DFT results

crystal & symmetry & lab value & functional & result \\
\hline
24R-silicon carbide & R3m & SiC (phase not stated): shear modulus = 169 GPa (296 K, listed among synthetic fibers); SiC (α, P63mc): Young's modulus = 420 GPa (ceramic, pressureless sintered, about 96-99% dense, with sintering additives) & r²SCAN & shear modulus 203 GPa; Young's modulus E 469 GPa \\
monoclinic potassium holmium double tungstate & - & - & r²SCAN & shear modulus 45.8 GPa; Young's modulus E 120 GPa; Poisson coefficient 0.31; ρ 7.43 g/cc; bulk modulus B 104 GPa; Ranganathan–Ostoja-Starzewski anisotropy index 0.88 \\
HfTi4N5 & I4/m & Ti0.8Hf0.2N (alloy, Fm-3m): Young's modulus = 447 GPa (film, Berkovich nanoindentation) & r²SCAN & shear modulus 181 GPa; Young's modulus E 449 GPa \\
tetragonal Pt₆CrZr & P4/mmm & - & r²SCAN & shear modulus 97.9 GPa; Young's modulus E 258 GPa; Poisson coefficient 0.32; ρ 17.5 g/cc; bulk modulus B 235 GPa; Ranganathan–Ostoja-Starzewski anisotropy index 0.25 \\
orthorhombic Ge₄Se₉ & Pca2₁ & - & r²SCAN+rVV10 & shear modulus 10.0 GPa; Young's modulus E 24.4 GPa; Poisson coefficient 0.22; ρ 4.38 g/cc; bulk modulus B 12.0 GPa; Ranganathan–Ostoja-Starzewski anisotropy index 2.7 \\
Mn3Co4Ga & Im-3m & - & r²SCAN & shear modulus 114 GPa; Young's modulus E 287 GPa \\
MgAuAl2 & Cmcm & - & r²SCAN & shear modulus 43.4 GPa; Young's modulus E 113 GPa; Poisson coefficient 0.30; ρ 6.37 g/cc; bulk modulus B 95.6 GPa; Ranganathan–Ostoja-Starzewski anisotropy index 0.76 \\
tetragonal RhRuSrGe₂ & I4̄m2 & - & r²SCAN & shear modulus 59.9 GPa; Young's modulus E 147 GPa; Poisson coefficient 0.23; ρ 7.58 g/cc; bulk modulus B 85.0 GPa; Ranganathan–Ostoja-Starzewski anisotropy index 0.48 \\
KDy(CO3)2 & C2/c & - & r²SCAN & shear modulus 27.7 GPa; Young's modulus E 72.5 GPa; Poisson coefficient 0.31; ρ 4.12 g/cc; bulk modulus B 58.6 GPa; Ranganathan–Ostoja-Starzewski anisotropy index 4.3 \\
Pb2ZrTiO6 & P4mm & PbZr0.5Ti0.5O3 (alloy): shear modulus = 30 GPa (ceramic, sample possibly porous), bulk modulus = 76 GPa (ceramic, sample possibly porous) & r²SCAN & shear modulus 47.0 GPa; Young's modulus E 123 GPa; Poisson coefficient 0.31; ρ 7.82 g/cc; bulk modulus B 95.7 GPa; Ranganathan–Ostoja-Starzewski anisotropy index 1.7 \\
orthorhombic YLu₇O₁₂ & I2₁2₁2₁ & - & r²SCAN & shear modulus 73.5 GPa; Young's modulus E 191 GPa; Poisson coefficient 0.30; ρ 8.92 g/cc; bulk modulus B 161 GPa; Ranganathan–Ostoja-Starzewski anisotropy index 0.09 \\
orthorhombic Pd₆MoTi & Pmm2 & - & r²SCAN & shear modulus 69.3 GPa; Young's modulus E 187 GPa; Poisson coefficient 0.35; ρ 11 g/cc; bulk modulus B 210 GPa; Ranganathan–Ostoja-Starzewski anisotropy index 0.82 \\
monoclinic AuMgBiTe₃ & P2₁/m & - & r²SCAN+rVV10 & shear modulus 14.5 GPa; Young's modulus E 38.1 GPa; Poisson coefficient 0.32; ρ 7.66 g/cc; bulk modulus B 34.0 GPa \\
tetragonal NiBaGe₃ & I4mm & - & r²SCAN & shear modulus 46.3 GPa; Young's modulus E 116 GPa; Poisson coefficient 0.25; ρ 6.78 g/cc; bulk modulus B 76.6 GPa; Ranganathan–Ostoja-Starzewski anisotropy index 0.08 \\
orthorhombic Ga₂Mo & Fddd & - & r²SCAN+rVV10 & shear modulus 69 GPa; Young's modulus E 181 GPa \\
Ag7Sn & Fm-3m & - & r²SCAN & shear modulus 27.6 GPa; Young's modulus E 75.6 GPa; Poisson coefficient 0.37; ρ 10.1 g/cc; bulk modulus B 96.4 GPa; Ranganathan–Ostoja-Starzewski anisotropy index 1.4 \\
hexagonal GaTi₂Zr₂C₃ & P6₃/mmc & - & r²SCAN & shear modulus 134 GPa; Young's modulus E 318 GPa; Poisson coefficient 0.19; ρ 5.88 g/cc; bulk modulus B 171 GPa; Ranganathan–Ostoja-Starzewski anisotropy index 0.05 \\
tetragonal AlMg₂AgSe₄ & I4̄2m & - & r²SCAN+rVV10 & shear modulus 17.2 GPa; Young's modulus E 46.7 GPa; Poisson coefficient 0.36; ρ 4.12 g/cc; bulk modulus B 55.4 GPa; Ranganathan–Ostoja-Starzewski anisotropy index 1.1 \\
orthorhombic Mn₁₆O₃₁N & Fmm2 & - & r²SCAN+U & shear modulus 115 GPa; Young's modulus E 299 GPa \\
tetragonal Au₄Sc₃ & I4/mmm & - & r²SCAN & shear modulus 46.9 GPa; Young's modulus E 123 GPa; Poisson coefficient 0.31; ρ 11.4 g/cc; bulk modulus B 109 GPa; Ranganathan–Ostoja-Starzewski anisotropy index 0.93 \\
monoclinic BaCs₂GeCl₆ & Cm & - & r²SCAN & shear modulus 8 GPa; Young's modulus E 20 GPa \\
cubic AlCuRhZr & F4̄3m & - & r²SCAN & shear modulus 33.4 GPa; Young's modulus E 93.8 GPa; Poisson coefficient 0.40; ρ 7.66 g/cc; bulk modulus B 163 GPa; Ranganathan–Ostoja-Starzewski anisotropy index 0.01 \\
tetragonal Cd₂OSe & I4̄2d & - & r²SCAN & shear modulus 15 GPa; Young's modulus E 43 GPa \\
hexagonal Au₃Pd₂Sc₃ & P6̄2m & - & r²SCAN & shear modulus 42.5 GPa; Young's modulus E 114 GPa; Poisson coefficient 0.34; ρ 10.6 g/cc; bulk modulus B 116 GPa; Ranganathan–Ostoja-Starzewski anisotropy index 0.13 \\